{"compound": "CuAu-I GaAlAs₂", "method": "GFN1-xTB (tight binding)", "volume [Å³ per atom]": 22.8}
{"compound": "CdB₂O₄", "space_group": "#14", "method": "HSE06 hybrid DFT", "volume [Å³ per atom]": 10.8}
{"compound": "Pt2Si", "space_group": "I4/mmm", "system": "-1.5% biaxial strain in the (001) plane", "method": "r2SCAN meta-GGA", "volume [Å³ per atom]": 15.2, "observed": "unstrained Pt2Si (I4/mmm): volume 15.49 Å³/atom (diffraction)"}
{"compound": "L21 ScPt₂Sn", "method": "r2SCAN meta-GGA", "volume [Å³ per atom]": 17.7, "observed": "volume 17.28 Å³/atom (diffraction)"}
{"compound": "Li5Sn2", "space_group": "R-3m", "method": "DFT-LDA", "volume [Å³ per atom]": 16.8, "observed": "volume 18.37 Å³/atom (diffraction)"}
{"compound": "W2Re4B3", "space_group": "Pbcn", "method": "r2SCAN meta-GGA", "volume [Å³ per atom]": 12.5}
{"compound": "Sr7NiGe", "space_group": "P-6m2", "method": "r2SCAN meta-GGA", "volume [Å³ per atom]": 45.2}
{"compound": "C54 NbSi₂", "space_group": "#70", "method": "DFT (PBEsol)", "volume [Å³ per atom]": 14.4, "observed": "NbSi2 (P6222): volume 14.60 Å³/atom (diffraction)"}
{"compound": "TiNiGe", "space_group": "#62", "system": "at 3 GPa", "method": "r2SCAN meta-GGA", "volume [Å³ per atom]": 13.5}
{"compound": "NaInTeSe", "space_group": "I212121", "method": "HSEsol", "volume [Å³ per atom]": 33.1}
{"compound": "ZnPt₃O₆", "space_group": "#65", "method": "r2SCAN meta-GGA", "volume [Å³ per atom]": 11.2}
{"compound": "Ca₂Pt₃O₈", "space_group": "#166", "method": "r2SCAN+rVV10", "volume [Å³ per atom]": 13.1, "observed": "volume 13.13 Å³/atom (diffraction)"}
{"compound": "TiNi₂Sn", "space_group": "#225", "system": "at 2 GPa", "method": "PET-OMAD-S (machine-learned potential)", "volume [Å³ per atom]": 13.6, "observed": "TiNi2Sn (Fm-3m) at ambient pressure: volume 14.11 Å³/atom (diffraction)"}
{"compound": "LiZnN", "space_group": "F-43m", "system": "at 5 GPa", "method": "r2SCAN meta-GGA", "volume [Å³ per atom]": 9.3, "observed": "LiZnN (F-43m) at ambient pressure: volume 9.67 Å³/atom (diffraction)"}
{"compound": "KLiS₂O₇", "space_group": "#5", "method": "r2SCAN meta-GGA", "volume [Å³ per atom]": 14.6}
{"compound": "Cs₂CeAt₆", "space_group": "#87", "method": "r2SCAN+rVV10", "volume [Å³ per atom]": 49.1}
{"compound": "LaRhSi₂", "space_group": "#63", "method": "r2SCAN meta-GGA", "volume [Å³ per atom]": 19.3}
{"compound": "CaAg₃", "space_group": "#221", "method": "r2SCAN meta-GGA", "volume [Å³ per atom]": 20.6}
{"compound": "TlAuO₂", "space_group": "#63", "method": "r2SCAN meta-GGA", "volume [Å³ per atom]": 19.1}
{"compound": "rock-salt BaSe", "space_group": "Fm-3m", "method": "PET-OMat-S (machine-learned potential)", "volume [Å³ per atom]": 37.4, "observed": "volume 35.94 Å³/atom (diffraction)"}
{"compound": "ThOsGe₂", "space_group": "#63", "method": "r2SCAN meta-GGA", "volume [Å³ per atom]": 20.3}
{"compound": "Fe₃C₂", "space_group": "#139", "method": "SevenNet-l3i5 (machine-learned potential)", "remark": "doubtful: it relaxed to a cell whose proportions differ from the given one's by over 8%", "volume [Å³ per atom]": 9.3}
{"compound": "L12 TaCo₃", "method": "PET-OMAD-S (machine-learned potential)", "volume [Å³ per atom]": 11.5, "observed": "volume 12.36 Å³/atom (diffraction)"}
{"compound": "TaMoN", "space_group": "#156", "method": "DFT (PBEsol)", "volume [Å³ per atom]": 12.7, "observed": "TaMoN (P4/nmm): volume 12.34 Å³/atom (diffraction)"}
{"compound": "SrMgSn2O6", "space_group": "R3", "method": "HSE06 hybrid DFT", "volume [Å³ per atom]": 12.7}
{"compound": "BaBr₂", "space_group": "#38", "method": "r2SCAN+rVV10", "volume [Å³ per atom]": 33.5, "observed": "BaBr2 (Pnma): volume 33.90 Å³/atom (diffraction)"}
{"compound": "cubic ReO₃", "space_group": "#221", "system": "-1.5% uniaxial strain along [110]", "method": "PET-OMAD-S (machine-learned potential)", "volume [Å³ per atom]": 13.1, "observed": "unstrained ReO3 (Pm-3m): volume 13.02 Å³/atom (diffraction)"}
{"compound": "CsCl-type LaCd", "space_group": "Pm-3m", "system": "at 2 GPa", "method": "DFT-LDA", "volume [Å³ per atom]": 26.9, "observed": "LaCd (Pm-3m) at ambient pressure: volume 29.89 Å³/atom (diffraction)"}
{"compound": "MnTeO₃", "space_group": "#148", "method": "r2SCAN+U", "volume [Å³ per atom]": 16.3}
{"compound": "Nb₁₂AlSiSb₂", "space_group": "#202", "method": "DFT (PBEsol)", "volume [Å³ per atom]": 17.3}
{"compound": "AuCuGe₂", "space_group": "#164", "method": "PET-MAD-S 1.6 (machine-learned potential)", "volume [Å³ per atom]": 17.3}
{"compound": "rock-salt BaTe", "system": "-2% biaxial strain in the (001) plane", "method": "DFT (PBEsol)", "volume [Å³ per atom]": 40.4, "observed": "unstrained BaTe (Fm-3m): volume 42.62 Å³/atom (diffraction)"}